{"formula": "W3MoTe8", "sg": "P-6m2", "xc": "r²SCAN+rVV10 and r²SCAN", "k²_max (thickness-shear mode) [%]": 0.0, "thin-film piezo coefficient e31f (max.) [C m⁻²]": 0.06, "highest figure of merit for piezoelectric energy harvesting [GPa]": 0.02}
{"formula": "Ba2Sn6Bi", "sg": "P-3m1", "xc": "r2SCAN", "Vzz at the Bi nucleus [×10²¹ V/m²]": 5.34, "η of the EFG at Bi": 0.00, "Bi quadrupolar coupling constant CQ (absolute value) [MHz]": 54.5, "position of the highest-frequency peak in the bismuth NQR spectrum [MHz]": 9.08}
{"formula": "Sc3HfSn2C2", "sg": "P3m1", "xc": "r2SCAN", "shear elastic modulus [GPa]": 77.0, "Young's modulus [GPa]": 188, "Poisson's ratio": 0.22, "ρ_calc [g/cc]": 6.64, "bulk modulus of elasticity [GPa]": 111, "universal anisotropy index A^U": 0.05}
{"formula": "AgPb2NpS5", "sg": "Cmc21", "xc": "r²SCAN+rVV10", "opposite-spin valence band edge below the VBM [eV]": 0.06, "onset of opposite-spin states above the bottom of the conduction band [eV]": 0.99}
{"formula": "V2O5 (vanadia)", "sg": "P42/mbc", "xc": "r²SCAN+rVV10", "formation energy per atom [eV atom⁻¹]": -2.47, "experimental value": "V2O5 (Pmmn): formation enthalpy = -1550 kJ/mol (298 K, Kubaschewski thermochemical tables)"}
{"formula": "Nb3Ag", "sg": "Fm-3m", "xc": "WC", "near-Fermi-level density of states (DOS, window half-width ≈ 0.4 eV) [states/eV per atom]": 0.985, "mixing energy relative to Nb and Ag in the Im-3m structure [meV atom⁻¹]": 250.6}
{"formula": "Ag3Zn3In", "sg": "P63/m", "xc": "r2SCAN", "intensity reflection coefficient at 450 nm [%]": 72, "intensity reflection coefficient at 550 nm [%]": 67, "intensity reflection coefficient at 633 nm [%]": 66, "intensity reflection coefficient at 650 nm [%]": 66}
{"formula": "alpha-cristobalite germanium oxide", "xc": "HSE06", "mean atomic volume [A^3/atom]": 15.6, "experimental value": "GeO2 (P42/mnm): volume = 9.26 Å³/atom (diffraction)"}
{"formula": "Cr3SeBr7", "sg": "P3m1", "xc": "r²SCAN+U+rVV10", "layer thickness between outermost atomic planes [Å]": 2.92, "monolayer strain on release from the crystal [%]": 0.0, "interlayer distance in the bulk crystal [Å]": 6.07, "minimum interlayer atom–atom distance [Å]": 3.77}
{"formula": "Pb4ZnS5", "sg": "I-4m2", "xc": "r2SCAN", "mean atomic volume [A^3/atom]": 31.5}
{"formula": "TaWMo2", "sg": "P4/mmm", "xc": "r2SCAN", "elastic stiffness C11 [GPa]": 478, "elastic stiffness C12 [GPa]": 165, "elastic stiffness C13 [GPa]": 165, "elastic stiffness C33 [GPa]": 474, "elastic stiffness C44 [GPa]": 105, "elastic stiffness C66 [GPa]": 100}
{"formula": "Sr2Ca2Dy2NiAl2O11", "sg": "C2/m", "xc": "r2SCAN", "ρ_calc [g/cc]": 5.99, "formation energy ΔEcp relative to the most competing phases [meV atom⁻¹]": 30}
{"formula": "ZnInAlTe4", "sg": "I-4", "xc": "r²SCAN+rVV10", "B/G ratio": 1.77, "longitudinal sound velocity [km s⁻¹]": 3.38, "transverse acoustic velocity [km s⁻¹]": 1.92, "mean sound velocity vm [km s⁻¹]": 2.13, "Debye temperature (ΘD) [K]": 200, "minimum phonon thermal conductivity [W/m-K]": 0.40}
{"formula": "CaMnBi2", "sg": "P4/nmm", "case": "dilute Sn solute", "xc": "r²SCAN+rVV10", "remark": "it replaces Bi; with a chemical potential of -0.12 eV for the replaced atom", "enthalpy of solution from the pure element [eV]": 0.19}
{"formula": "SrCa3Ru2Ga2", "sg": "Cm", "case": "+1.12% shear, axes [010] and [100]", "xc": "PET-OMAD-S (machine-learned potential)", "energy relative to the unstrained structure [meV atom⁻¹]": 0.251, "shear component of the stress tensor [GPa]": 0.215}
{"formula": "NaAg2Be2F7", "sg": "R32", "xc": "r²SCAN shifted to the HSE06 gap", "ordinary index no at 589 nm (E ⊥ c)": 1.55, "refractive index along the c axis at 589 nm": 1.52}
{"formula": "Sr2GaAsSe5(010) surface", "sg": "Cmc21", "case": "outermost layer AsSe, subsurface Se, from the bulk band edges", "xc": "r²SCAN+rVV10", "surface electron affinity [eV]": 4.47}
{"formula": "La4Sb2PTe", "sg": "P2/m", "xc": "r²SCAN+rVV10", "elastic stiffness C11 [GPa]": 109, "elastic stiffness C12 [GPa]": 33.3, "elastic stiffness C13 [GPa]": 47.8, "elastic stiffness C22 [GPa]": 109, "elastic stiffness C23 [GPa]": 48.1, "elastic stiffness C33 [GPa]": 94.9}
{"formula": "Nb5Te4(110) [I4/m]/PtSi(011) [Pnma]", "xc": "r²SCAN+rVV10", "W_sep [J/m2]": 0.985, "shortest distance across the interface [Å]": 2.51, "contact potential [eV]": -1.01}
{"formula": "FrGa(SO4)2", "sg": "P-3", "xc": "r2SCAN", "mean atomic volume [A^3/atom]": 15.3}
{"formula": "CuInTeO6", "sg": "P42nm", "xc": "r2SCAN", "⟨V_Bader⟩(Cu) [Å3]": 7.9, "⟨V_Bader⟩(In) [Å3]": 11.1, "⟨V_Bader⟩(Te) [Å3]": 8.7, "⟨V_Bader⟩(O) [Å3]": 12.4}
{"formula": "Fe4Al3Ge", "sg": "P4/mmm", "xc": "PBEsol", "lowest optical-branch frequency at the BZ center (negative for an imaginary mode) [cm⁻¹]": 122.5}
{"formula": "UOCl2", "sg": "Pbam", "xc": "r²SCAN+U", "n(U 6d) per atom summed over filled states": 1.5, "centroid of the occupied U 6d PDOS (E_VBM = 0) [eV]": -4.12, "n(U 5f) per atom summed over filled states": 2.7, "centroid of the occupied U 5f PDOS (E_VBM = 0) [eV]": -1.01, "n(O 2p) per atom summed over filled states": 4.6, "centroid of the occupied O 2p PDOS (E_VBM = 0) [eV]": -3.93}
{"formula": "Fm-3m NaCl(100) on P-4m2 AlInP2(112) [zincblende (110)], fit 3", "xc": "r²SCAN+rVV10 with HSE06 band edges", "valence band offset Ev(NaCl) − Ev(AlInP2) [eV]": -3.57, "conduction band offset Ec(NaCl) − Ec(AlInP2) [eV]": 0.928}
{"formula": "TlAgSeO4", "sg": "I-4", "xc": "r2SCAN", "Vzz at the O nucleus [×10²¹ V/m²]": 17.0, "η of the EFG at O": 0.19, "O quadrupolar coupling constant CQ (absolute value) [MHz]": 10.6, "position of the highest-frequency peak in the oxygen NQR spectrum [MHz]": 3.14}
{"formula": "Hf2Ni", "sg": "C2/m", "xc": "r2SCAN", "mean atoms-in-molecules (AIM) charge on Hf [e]": 0.85, "mean atoms-in-molecules (AIM) charge on Ni [e]": -1.70}
{"formula": "FePdS2", "sg": "P-6m2", "xc": "PBEsol", "calculated electronic band gap [eV]": 0.00}
{"formula": "Al2RhO5", "sg": "P21/c", "xc": "r2SCAN", "mean atomic volume [A^3/atom]": 9.2}
{"formula": "Ca2Rh4InGe3", "sg": "P-4m2", "xc": "r2SCAN", "ρλ along the worst axis [×10⁻¹⁶ Ω m²]": 27.3}
{"formula": "MnAsO2", "sg": "P-1", "xc": "r2SCAN", "average spin moment per Mn atom including induced moments [Bohr magnetons]": 4.02}
{"formula": "K2CuFe(CN)6", "sg": "C2/m", "xc": "r2SCAN", "hole effective mass mh* at 9° from the (100) normal [m_e]": 2.7, "hole mass along the b-axis [m_e]": 6.3, "mh at 9° to [001] [m_e]": 6.4}
{"formula": "CaRhSi3", "sg": "I4mm", "xc": "r2SCAN", "real relative permittivity (n² − k²) at 633 nm": -9.2, "Im(ε) at 633 nm": 15}